Task: estimate the GGA-PBEsol result for Sc2RuAu (space group P42/mmc).
Answer: volume 17.2 Å³/atom

Task: estimate the r2SCAN meta-GGA result for Pb5Bi4SnGeTe13 (space group P1, triclinic).
Answer: volume 35.7 Å³/atom

Task: estimate the r2SCAN+rVV10 result for YInS3 (space group P21/m, monoclinic).
Answer: volume 27.3 Å³/atom

Task: estimate the DFT-LDA result for SrLiAs (space group P63/mmc, hexagonal).
Answer: volume 22.3 Å³/atom
Experimentally, SrLiAs (Pnma) has a volume of 23.13 Å³/atom (295 K, diffraction).